* Na$_2$LiBiBr$_6$ [R3]: r2SCAN shifted to the HSE06 gap with spin–orbit coupling ordinary index n$_o$ at 589 nm (E ⊥ c) 2.14, n (E ∥ c, λ = 589 nm) 2.09
* Ni$_3$CuAl$_4$ [Im-3m]: r2SCAN bulk elastic modulus 169 GPa
* Si$_5$Se$_6$ [R-3m], spin-restricted: r2SCAN+D4 atomic volume 25 Å³ per atom
* YBiO$_3$ [Pnma], electrons: r2SCAN with spin–orbit coupling thermopower at 300 K for a doping level of 1e+18 cm⁻³ -680 μV K⁻¹, thermopower at 300 K for a doping level of 1e+19 cm⁻³ -482 μV K⁻¹, thermopower at 300 K for a doping level of 1e+20 cm⁻³ -288 μV K⁻¹, thermopower at 300 K for a doping level of 1e+21 cm⁻³ -111 μV K⁻¹
* NbP$_2$S$_6$ [P1]: r2SCAN+rVV10 local magnetic moment on Nb 0.58 μB
* CuGeF$_6$ [P-1], temp. 300 K: r2SCAN lattice thermal conductivity κ$_L$ 5.1 W/mK, lattice thermal conductivity without isotope scattering 5.1 W/mK, κ$_{lat}$ (grain size 100 nm) 4.2 W/mK, lattice thermal diffusivity (D$_{lat}$) 1.8 mm²/s, volumetric heat capacity at constant volume 2.86 MJ/(m³ K), C$_v$-weighted anharmonic phonon linewidth as % of frequency 2.8
* Y$_3$AlC$_3$ [Pmma]: HSE06 with spin–orbit coupling undoped electrical conductivity over relaxation time along the c axis at 300 K 130 ×10¹⁸ per Ω m s, undoped electrical conductivity over relaxation time along the c axis at 600 K 130 ×10¹⁸ per Ω m s, undoped electrical conductivity over relaxation time along the c axis at 900 K 120 ×10¹⁸ per Ω m s
* InSbS [C2/m]: HSE06 calculated E$_{gap}$ 1.4 eV
* Na6BiF12 [P-1]: r2SCAN saturation magnetization 0.044 T
* BiGa$_2$O$_5$ [Pc]: HSE06+D3 calculated minimum vertical gap between the valence and conduction bands 1.14 eV, ρ 8.10 g/cm³
* KErIn$_2$Br$_6$ [R3]: r2SCAN+rVV10 m$_e$* 1.20 mₑ
* H$_2$Cu$_3$O$_2$F$_4$ [P2$_1$/c], neutral point defect V$_{Cu}$ (site 2 of 2), supercell of 44 atoms: HSE06 (remark: not the ground state) calculated E$_{gap}$ (HOMO-LUMO) 1.881 eV, total spin moment m$_s$ of the cell 11 μB, maximum atom-resolved spin moment 1.223 μB
* La$_6$SnBi$_5$ [C2/m]: r2SCAN+rVV10 density of states at the Fermi level with spin-orbit coupling 0.33 per eV per atom
* Y$_4$Ni$_3$Ge$_{12}$ [Pmm2]: r2SCAN Fermi-level DOS projected onto Y 4d orbitals (per eV per Y atom) 0.41, Fermi-level DOS projected onto Ni 3d orbitals (per eV per Ni atom) 0.27, Fermi-level DOS projected onto Ge 4s orbitals (per eV per Ge atom) 0.023, Fermi-level DOS projected onto Ge 4p orbitals (per eV per Ge atom) 0.17
* Ir3RhIn4 [Im-3m]: HSE06 atomic volume 17 Å³ per atom
* Bi$_4$Ta$_2$O$_{11}$ [P-1]: r2SCAN mean Bader atomic volume of bismuth 18.8 Å³, mean Bader atomic volume of tantalum 9.1 Å³, mean Bader atomic volume of oxygen 14.0 Å³
* La$_2$Zr$_2$O$_7$ [C2/m]: r2SCAN calculated minimum direct energy gap 4.702 eV
* Mn$_2$Pd$_5$Ge [Pbam]: r2SCAN max. atomic-sphere spin moment m$_s$ 4.23 μB, energy difference E$_{non}$-AM − E$_{AM}$ between the most stable non-altermagnetic and altermagnetic orders -4.5 meV per magnetic atom
* SnCd$_2$Hg$_2$Se$_5$ [I-4m2]: PBEsol minimum optical phonon frequency ω$_{min}$ at the Γ point (imaginary modes negative) -26.14 cm⁻¹
* BaLa$_8$Co$_4$ [I4/m]: r2SCAN average QTAIM charge of Ba 0.41 e, average QTAIM charge of La 0.74 e, average QTAIM charge of Co -1.59 e
* Ti2CoCu3Al2 [Pm], In substituting for Al (5-fold site), 25% In: r2SCAN electronic DOS in a window of about ±0.4 eV centered on the Fermi energy 0.649 states/eV per atom
* glassy 74SnO$_2$-26SiO$_2$ (mol%): r2SCAN+rVV10 (remark: a learned potential made the glass) ε$_∞$ 3.65, static dielectric constant κ 11.9
* Rb$_5$Pu$_2$F$_{12}$ [C2/m]: r2SCAN shortest Pu–F bond length 2.26 Å, shortest Rb–F bond length 2.75 Å
* Mn$_3$Si [I4mm]: r2SCAN atomic volume 13 Å³ per atom; vs experiment: Mn3Si (Fm-3m): volume 11.71 Å³/atom (diffraction)